Simulation summary

r2SCAN meta-GGA gives MgY2Rh2 in Immm (at 1.5 GPa) a lattice constant a of 4.195 Å, a lattice constant b of 5.929 Å, a lattice constant c of 8.243 Å, a density of 6.608 g/cm³, a mean distance to the nearest neighbour of 2.755 Å and a shortest distance from Rh to its first shell of neighbours of 2.639 Å. r2SCAN meta-GGA gives cesium at the barium position (CsBa) in Ba-Sr-Au compound Ba2SrAu in P4/mmm, No. 123 (1 in every 16 substituted) a lattice constant a of 4.101 Å, a lattice constant c of 10.95 Å, a mean distance from the doped site to its 5 nearest neighbours of 3.760 Å and a change in volume per atom of 1.029 %. r2SCAN meta-GGA predicts that Sc3As2S in P-3m1 (+2.4% biaxial strain in the (0001) plane) has a lattice constant a of 3.907 Å, a lattice constant c of 9.172 Å, a density of 4.339 g/cm³, a mean distance to the nearest neighbour of 2.715 Å, a shortest distance from S to its first shell of neighbours of 2.724 Å and a longest distance from S to its first shell of neighbours of 2.724 Å. r2SCAN meta-GGA gives Mg6Hf2ZrIn3 in C2/m a lattice constant a of 10.90 Å, a lattice constant b of 6.126 Å, a lattice constant c of 7.604 Å, a density of 6.142 g/cm³, a mean distance to the nearest neighbour of 3.060 Å and a β of the conventional cell of 92.08 °. r²SCAN+rVV10 gives hexagonal Ge2Sb2Te5 in P-3m1, No. 164 a lattice constant a of 4.216 Å, a lattice constant c of 17.71 Å, a density of 6.252 g/cm³, a mean distance to the nearest neighbour of 2.932 Å, a shortest distance from Sb to its first shell of neighbours of 2.996 Å and a longest distance from Sb to its first shell of neighbours of 3.162 Å. Measurements on Ge2Sb2Te5 (P-3m1) find a = 4.2, c = 17.2 Å (stable trigonal, electron diffraction) and a density of 6.441 g/cm³ (trigonal, X-ray density). r²SCAN+rVV10 gives W2SSeTe2 in P3m1, No. 156 a lattice constant a of 3.379 Å and a lattice constant c of 13.57 Å. r2SCAN meta-GGA predicts that wurtzite-stannite MgCu2SiS4 (biaxially strained by -3.6% in the (010) plane) has a lattice constant a of 7.272 Å, a lattice constant b of 6.647 Å, a lattice constant c of 5.948 Å, a density of 3.554 g/cm³, a mean distance to the nearest neighbour of 2.193 Å and a shortest distance from S to its first shell of neighbours of 2.118 Å. Experiment gives MgCu2SiS4 (Pmn21) a = 7.563, b = 6.448, c = 6.179 Å (single crystal, single-crystal X-ray diffraction, on the paper's own axes). Experiment gives unstrained MgCu2SiS4 (orthorhombic, Pmn21) a density of 3.392 g/cm³ (from X-ray cell). r2SCAN meta-GGA predicts that zirconium at the tungsten position (ZrW) in TaWGeSi3 in P4mm, No. 99 (1 in every 4 substituted) has a lattice constant a of 3.290 Å, a lattice constant c of 8.159 Å, a mean distance from the doped site to its 10 nearest neighbours of 2.745 Å and a change in volume per atom of 2.589 %. r2SCAN meta-GGA gives Mg2La in P63/mmc a lattice constant a of 6.231 Å and a lattice constant c of 10.13 Å. r2SCAN meta-GGA predicts that tantalum at the yttrium position (TaY) in YSc4O (yttrium scandium oxide) in Cmcm, No. 63 (1 in every 4 substituted) has a lattice constant a of 4.997 Å, a lattice constant b of 15.33 Å, a lattice constant c of 6.377 Å, a mean distance from the doped site to its 11 nearest neighbours of 3.144 Å and a change in volume per atom of -3.436 %. revTPSS predicts that Si-I has a lattice constant a of 5.440 Å. Experimentally, Si (Fd-3m) has a = 5.428 Å (diamond, 298 K). rev-vdW-DF2 predicts that face-centered cubic Rh has a lattice constant a of 3.809 Å. In the lab, Rh (Fm-3m) shows a = 3.796 Å (fcc, 293 K).